First-principles data

HSE06 run on cubic BaF2 finished: calculated lowest direct bandgap = 8.87 eV, calculated E_g (with SOC) = 8.75 eV; vs expt.: smallest direct gap = 11.0 eV (far-UV reflectance), band gap = 11.0 eV (cubic fluorite)
r2SCAN+rVV10 shifted to the HSE06 gap run on Ag3AsSe4 (Pmn2_1) finished: refractive index in the long-wavelength limit = 3.10, electronic dielectric constant = 9.62, n(589 nm) = 3.66, birefringence Δn at long wavelengths = 0.079, birefringence at a wavelength of 589 nm = 0.807, absorption threshold for vertical transitions at α = 1 μm⁻¹ = 1.05 eV
r2SCAN run on Pt3Ag (P4/mmm) finished: interband part of Im ε(ω) at a photon energy of 3 eV = 11, interband part of Im ε(ω) at a photon energy of 5 eV = 4.5
r2SCAN+rVV10 run on SiGe (110) [F-43m]/PbBrF (001) [P4/nmm] stack finished: ideal work of separation = 0.20 J m⁻², shortest nearest-neighbour distance across the interface = 2.47 Å